With r2SCAN+rVV10, we obtain for orthorhombic CsLuZnTeSe2 (Cmcm) a Bader volume averaged over Cs sites of 39.2 Å^3, a Bader volume averaged over Lu sites of 14.9 Å^3, a Bader volume averaged over Zn sites of 14.7 Å^3, a Bader volume averaged over Te sites of 41.8 Å^3 and a Bader volume averaged over Se sites of 38.8 Å^3. With r2SCAN+rVV10 shifted to the HSE06 gap, we obtain for Pb2ThF8 (C2/m) a 589 nm index of refraction with vibration direction approximately normal to (100) of 1.77, a b-axis refractive index at 589 nm of 1.78 and a RI at 589 nm (3° from the c axis) of 1.80. With r2SCAN+rVV10 shifted to the HSE06 gap, we obtain for monoclinic C9H11Cl2NO2 (C2/m) a long-wavelength limit of the optical refractive index n_∞ of 1.67, a clamped-ion dielectric permittivity ε(∞) of 2.80, a n(589 nm) of 1.69, a birefringence Δn at long wavelengths of 0.150, a birefringence (λ = 589 nm) of 0.160 and a constringence of 59. Calculations on Cu12Al13Ge3O31(OH) (Pm) with r2SCAN+U+rVV10 yield an interlayer slip barrier per unit area of 3.59 meV Å⁻² and a barrier height for layer gliding (at the higher-barrier gap where there are two) of 3.59 meV Å⁻². Calculations on a substitutional F impurity at the Se site in tetragonal ordered ZnTe0.5Se0.5 (I-42d) (Δμ at the growth limit of lowest defect ΔH_f) with r2SCAN+rVV10 with HSE06 band edges yield a formation energy with the Fermi level at midgap of 1.48 eV. Calculations on YIn2 (I41/amd) with r²SCAN yield an electric field gradient (EFG) V_zz at yttrium nuclei of -0.81 ×10²¹ V/m² and an EFG asymmetry (Y) of 0.76. With r2SCAN+rVV10, we obtain for rhombohedral InGeSe (R-3m) (temperature: 300 K) a third-order anharmonic force in classically sampled thermal configurations as a percent of the harmonic force of 17, a percentage contribution of four-phonon processes to the scattering of heat-carrying phonons of 13 and a coherences' conductivity κ_C as a percentage of total lattice thermal conductivity of 0.00. With r2SCAN+U, we obtain for monoclinic Cs2PuCl4F2 (C2/m) an E_hull of 28 meV per atom and a ρ of 4.24 g cm⁻³. With r²SCAN, we obtain for trigonal Ti3NbGa2C2 (P3m1) an interband imaginary permittivity ε″ at 0.5 eV of 36, an interband imaginary permittivity ε″ at 0.75 eV of 35, an interband imaginary permittivity ε″ at 1 eV of 32, an interband imaginary permittivity ε″ at 1.25 eV of 22, an interband imaginary permittivity ε″ at 1.5 eV of 23 and an interband imaginary permittivity ε″ at 2 eV of 19. With r2SCAN with spin–orbit coupling, we obtain for monoclinic FeGeS (P21/c) (remark: The undoped crystal's own electrons and holes change the coefficient by 10 μV/K or more up to 10¹⁹ per cm³ at 600 K and up to 10²⁰ at 900 K, and the second set's often at heavier doping and lower temperature too. Those values, of which some even have their sign reversed, hang on the gap, and on giving electrons and holes the same relaxation time. r2SCAN usually makes a gap too narrow) a 300 K thermoelectric power (TEP) without doping of -320 μV/K, a 600 K thermoelectric power (TEP) without doping of -208 μV/K and a 900 K thermoelectric power (TEP) without doping of -152 μV/K. With HSE, we obtain for triclinic CoMn2V3(PO4)6 (P1) a calculated bandgap energy of 1.36 eV. With HSE, we obtain for cubic bismuth monotelluride (F-43m) (remark: doubtful: it includes the strain energy of another functional's geometry) a relative energy (rocksalt phase = 0) of 306.1 meV per atom. With r²SCAN, we obtain for Mg2Rh5ZnSi2 (P4/mbm) a R(450 nm) of 45 %, a R(550 nm) of 52 %, a R(633 nm) of 53 % and a R(650 nm) of 53 %. Calculations on p-type carriers in orthorhombic CuAlTeSe (I212121) with r2SCAN with spin–orbit coupling (remark: The undoped crystal's own electrons and holes change the coefficient by 10 μV/K or more up to 10¹⁸ per cm³ at 900 K, and the second set's often at heavier doping and lower temperature too. Those values hang on the gap, and on giving electrons and holes the same relaxation time. r2SCAN usually makes a gap too narrow. HSE06 gives these bands a gap of 1.70 eV) yield a Seebeck coefficient (1e+18 cm⁻³ doping, 600 K) of 641 μV/K, a Seebeck coefficient (1e+19 cm⁻³ doping, 600 K) of 444 μV/K, a Seebeck coefficient (1e+20 cm⁻³ doping, 600 K) of 261 μV/K and a Seebeck coefficient (1e+21 cm⁻³ doping, 600 K) of 131 μV/K. In experiments on Yb2Si2O7 (C2/m), the thermal conductivity is 5.5 W/(m K) (polycrystal, 295 K, steady-state thermoreflectance). With r²SCAN, we obtain for thortveitite-type ytterbium disilicate (temperature: 300 K) a lattice thermal conductivity of 7.8 W/m·K, a lattice thermal conductivity κ_l in the absence of isotopic disorder of 7.9 W/m·K, a κ_L at 100 nm grain size of 4.7 W/m·K, a phonon thermal diffusivity D_ph of 3.5 mm²/s, a volumetric heat capacity at constant volume of 2.26 MJ/(m³ K) and a heat-capacity-weighted anharmonic linewidth-to-frequency ratio in percent of 1.9. With r2SCAN+U, we obtain for NiPd2F6 (Pbcn) a formation energy of -1.70 eV atom⁻¹. Calculations on the AlAsSb (Sb content 87.5%)/InGaSb (In content 12.5%) heterojunction, strained to GaSb (001) with HSE06 with spin–orbit coupling yield a conduction band offset of In0.125Ga0.875Sb with respect to AlAs0.125Sb0.875 of -0.507 eV, a valence band offset of AlAs0.125Sb0.875 with respect to In0.125Ga0.875Sb of -0.548 eV, a calculated energy gap of AlAs0.125Sb0.875 of 1.508 eV and a calculated energy gap of In0.125Ga0.875Sb of 0.453 eV. Calculations on tetragonal CuIn2AsTe2 (I-4m2) with r2SCAN+rVV10 yield a mean linear CTE at 300 K of 7.2 ×10⁻⁶ K⁻¹, a linear thermal expansivity α averaged over the range 300–1000 K of 7.5 ×10⁻⁶ K⁻¹, a fully quasi-harmonic thermal expansion coefficient at 300 K of 7.5 ×10⁻⁶ K⁻¹, a mean Gruneisen coefficient γ(300 K) of 0.85, a thermal pressure coefficient γ_V at 300 K of 1.2 MPa/K and a volumetric expansion from zero-point vibrations relative to the static lattice of 0.33 % of volume. Calculations on monoclinic Na2BeB2O5 (C2/c) (temperature: 300 K) with r²SCAN yield a κ_L along a in a single 100 nm grain of 3.0 W/m·K, a lattice contribution to the thermal conductivity along b within one grain of size 100 nm of 2.9 W/m·K and a c-axis lattice thermal conductivity of a single 100 nm grain of 2.1 W/m·K. With GLLB-SC, we obtain for monoclinic C8H12 (C2/c) (under an applied pressure of 2 GPa) (remark: doubtful) a m_h* (harmonic average over directions) of 4.544 m_0. Calculations on rhombohedral Sr2LaNbO6 (R-3) with GGA-PBEsol yield a lowest ω_opt(Γ) (< 0 if imaginary) of 70.27 cm⁻¹, an average high-frequency dielectric constant of 4.698, a n_avg (long-wavelength limit, mean over directions) of 2.167 and an optical birefringence (extraordinary minus ordinary) of -0.015. With PBEsol+DMFT, we obtain for monoclinic NiPd4Se (C2/m) (constrained to the Pd4PtSe lattice) a largest persistent d-electron local moment in the paramagnet of 0.755 μB and an instantaneous d-shell moment (maximum over sites) of 1.057 μB. With r2SCAN+rVV10, we obtain for Ba2Sr4Bi3F2 (I4/mmm) an electric field gradient (EFG) V_zz at barium nuclei of 2.92 ×10²¹ V/m², an EFG asymmetry (Ba) of 0.00, an absolute value of the nuclear quadrupole coupling constant of barium of 16.7 MHz, a highest-frequency Ba NQR line of 8.34 MHz, an electric field gradient (EFG) V_zz at strontium nuclei of 3.76 ×10²¹ V/m² and an EFG asymmetry (Sr) of 0.23. With GGA-PBEsol, we obtain for tetragonal BaYNi2Si2 (P4mm) a single-crystal elastic constant C33 of 36.67 GPa, a single-crystal elastic constant C44 of 26.13 GPa, a ħω_p (directional average) of 3.018 eV, a Drude plasma frequency for light polarized in the basal plane of 3.567 eV, a ħω_p,c of 1.371 eV and a product of resistivity and electron mean free path, averaged over directions of 20.55 10⁻¹⁶ Ω m². With r²SCAN, we obtain for a neutral Dy monovacancy in B-type dysprosium oxide (Wyckoff 4i, x = 0.14, y = 0, z = 0.49, dysprosium-rich growth) an unrelaxed E_form of 15.46 eV and a net magnetic moment change without the 4f contribution of 1 μB. Calculations on monoclinic InVO3 (C2) with r2SCAN+U yield a calculated bandgap energy of 1.25 eV. With r2SCAN+U, we obtain for monoclinic CaFeP2O7 (P21/c) a DOS effective mass m_d* of the conduction band of 14 m_0, an effective density of states in the conduction band at 300 K of 1.3e+21 cm^-3, a separation between the lowest conduction band and the next one of the same spin of 0.05 eV, a hole effective mass of 19 m_0, a hole DOS effective mass of 12 m_0 and a hole effective density of states (Nv) at 300 K of 1.1e+21 cm^-3. Calculations on orthorhombic ordered Rb0.25Na0.5Li0.25F (Cmcm) with r²SCAN yield an effective electron mass in the a direction of 0.55 m_0, a c-axis electron effective mass of 0.55 m_0 and an electron effective mass along b of 0.60 m_0. Calculations on glassy SiO2-CaO-ZrO2 (molar ratio 55:27:18) with r²SCAN (remark: a learned potential made the glass) yield a static relative permittivity of 9.142. With HSE, we obtain for Sr4Ti5Si4O22 (C2/m) a calculated bandgap energy of 3.58 eV. Calculations on cubic Co2CrGa (Fm-3m) with r²SCAN yield a ρ of 8.71 g cm⁻³, a cohesive energy of the solid of 4.00 eV atom⁻¹ and a total DOS at the Fermi energy of 0.50 per eV per atom. Calculations on a Se monovacancy in cubic K4GeSe4 (P-43n) (24i position, fractional coordinates 0.1, 0.35, 0.61) with HSE (remark: further charges may be stable) yield an ε(+2/+1) − E_v of 0.72 eV, an E_c − ε(+2/+1) of 2.51 eV, an ε(+1/0) − E_v of 1.21 eV and an E_c − ε(+1/0) of 2.02 eV.